Crystal; Space group; System; Functional; Remark; Result; experiment
CuTe2Br; No. 14; -; HSE06 + SOC; -; "undoped electrical conductivity over relaxation time at 600 K 4.2e-05 ×10¹⁸ per Ω m s; undoped electrical conductivity over relaxation time at 900 K 0.0044 ×10¹⁸ per Ω m s"; -
Sc3NbRh4; P4/mmm; -; DFT-r2SCAN; -; "nearest-neighbour bond length d(Sc–Rh) 2.76 angstrom; nearest-neighbour bond length d(Nb–Rh) 2.78 angstrom"; -
CaMoO4; C2/m; -; DFT-r2SCAN; -; "hull distance 70 meV atom⁻¹; atomization energy per atom 5.86 eV per atom; ρ_calc 3.31 g/cm^3"; CaMoO4 (tetragonal 4/m, I41/a): density 4255 kg/m³ (single crystal)
tetragonal CuAl2 (211)/trigonal AlPO4 (10-10) interface, lattice match 2; -; -; r2SCAN+rVV10; -; "minimum distance across the interface d_min 1.77 angstrom; dipole potential step across the interface -0.125 eV"; -
MgZr2Fe; No. 123; -; DFT-r2SCAN; -; "volume magnetization μ_0M 0.047 T; electron spin polarisation at ε_F 0.0 %"; -
Na2Si(PO4)2; No. 147; -; DFT-r2SCAN; -; "shear elastic modulus 50 GPa; Young modulus 123 GPa"; -
monocalcium phosphate; No. 2; -; DFT-r2SCAN; -; atomic volume 10.0 Å³ per atom; volume 10.05 Å³/atom (diffraction)
InAlMo2O8; No. 164; -; DFT (LDA); doubtful: it includes the strain energy of another functional's geometry; formation energy -2.34 eV per atom; -
Ca4ZnIn; No. 15; -; DFT-r2SCAN; -; "spectral width of the hyperbolic regime 0.00 eV; average interband ε₂ between 800 and 2500 nm 42"; -
K3Li4Lu7SnO16(10-14) slab; No. 160; -; DFT-r2SCAN; -; surface formation energy 0.81 J/m2; -
Ti5TaC6; No. 12; -; DFT-r2SCAN; -; "dν/dP of the highest-wavenumber mode 3.2 cm-1/GPa; mode Grüneisen parameter γ(ω_max) 1.14; minimum mode Grüneisen parameter for frequencies at or above 50 cm-1 1.14; incompressibility 275 GPa"; -
Zr10GaSb6; No. 162; -; DFT-r2SCAN; -; B_0 119 GPa; -
Ca2RuBiO6; C2/m; -; MACE-MPA-0 (machine-learned potential); -; atomic volume 13.8 Å³ per atom; -
ZrNbSb; No. 139; -; DFT-r2SCAN; metallic, and in good metals electrons carry most of the heat; "Pugh's ratio B/G 3.11; longitudinal elastic wave velocity (v_l) 4.88 km s⁻¹; transverse elastic wave velocity v_t 2.32 km s⁻¹; average speed of sound 2.61 km s⁻¹; Debye temperature 280 K; glass limit of κ_lat 0.69 W/(m·K)"; -
TlCuThSe3; No. 63; Y_Th center; r2SCAN+rVV10 with HSE06 band edges; -; "acceptor ionization energy (0/−1) 0.03 eV; (0/−1) level's depth below the conduction band minimum 2.23 eV"; -
FePdSbO6; No. 163; evaluated at temperature T = 600 K; r2SCAN+U; -; "phonon frequency below which 50% of the heat is carried for a grain size of 100 nm 106 cm⁻¹; phonon frequency below which 90% of the heat is carried for a grain size of 100 nm 288 cm⁻¹"; -
LaSi2P6(130) slab; No. 36; top layer P (out of LaSiP2), then P, 3 P, LaSiP (out of LaSiP2) and LaSiP; DFT-r2SCAN; -; Δz of surface P (positive away from the slab center) 0.41 angstrom; -
Rb3Ti2Cl9; No. 36; -; r2SCAN+U+rVV10; -; calculated minimum vertical gap between the valence and conduction bands 1.51 eV; -
La2PdZnAs2O2; No. 115; -; PBEsol+DMFT; -; "largest screened d-shell local moment in the paramagnetic phase 0.057 μB; maximum short-time (τ = 0) d-shell moment 0.768 μB; ratio of the quasiparticle effective mass to the band mass 1.024"; -
AgSb2TeSe3; No. 166; -; r2SCAN+rVV10; -; atomic volume 28.6 Å³ per atom; -
hP16-tungsten triboride; No. 194; neutral V_W center (site 1 of 2), 48-site supercell; DFT-PBEsol; -; density of states within about 0.4 eV of the Fermi energy 0.255 states/eV per atom; -
BaPt2S3; No. 92; F_S center, 8b lattice site, (x, y, z) = (0.17, 0.26, 0.75), growth limit where this defect forms most easily; r2SCAN with HSE06 band edges; further charges may be stable; "defect formation energy ΔH_D,q (q = +1, E_F = E_V) 1.45 eV; defect formation energy ΔH_D,q (q = 0, E_F = E_V) 2.44 eV; defect formation energy ΔH_D,q (q = -1, E_F = E_V) 3.29 eV"; -
La2YPd4Sn3; P-4m2; -; DFT-r2SCAN; -; "plasma frequency ω_p 3.07 eV; Fermi velocity v_F (rms) 3.19 ×10⁵ m/s; ρ_0λ product 20.3 ×10⁻¹⁶ Ω m²; lowest Drude plasma frequency 1.96 eV; maximum plasma energy ħω_p 3.50 eV; figure of merit ρλ along the optimal transport axis 15.8 ×10⁻¹⁶ Ω m²"; -
nickel digermanide; No. 64; isolated Sb impurity; DFT-r2SCAN; "it replaces Ge; with a chemical potential of 0.0 eV for the replaced atom"; impurity solution energy relative to its pure element 0.51 eV; -
Fe15Rh; No. 221; -; r2SCAN + SOC; -; spin contribution to the magnetization 2.49 T; -
U2HfS6; C2/m; -; r2SCAN+rVV10; -; electronic density of states N(E_F) with SO coupling 0.51 per eV per atom; -
bilayer with SnSe2 on top of InSe; -; -; r2SCAN+rVV10 with HSE06 band edges; this method failed a lab check: barrier for holes; VBO (InSe relative to SnSe2) 0.016 eV; -
SrBi2S4; R-3m; -; MS1; -; harmonic mean of the directional hole effective masses 0.905 mₑ; -
V3WTe7Se; R3m; -; r2SCAN+rVV10; -; "electron occupation of the 5p subshell per tellurium atom 4.2; E_F-referenced center of mass of the occupied Te 5p partial DOS -2.98 eV; electron occupation of the 4p subshell per selenium atom 4.5; E_F-referenced center of mass of the occupied Se 4p partial DOS -3.24 eV"; -
BaGaF5; No. 19; -; DFT-r2SCAN; -; "stiffness coefficient c44 24.7 GPa; stiffness coefficient c55 24.5 GPa; stiffness coefficient c66 40.3 GPa"; -
Sc2In2GaN5; No. 166; -; DFT-PBEsol; -; B_0 200 GPa; -
ZnPdGaO4; C2/m; at 300 K; DFT-r2SCAN; -; "median mean free path of heat-carrying phonons 51 nm; thermal-conductivity-weighted median phonon group velocity 3.3 km s⁻¹; median phonon lifetime (heat-carrying modes) 14 ps"; -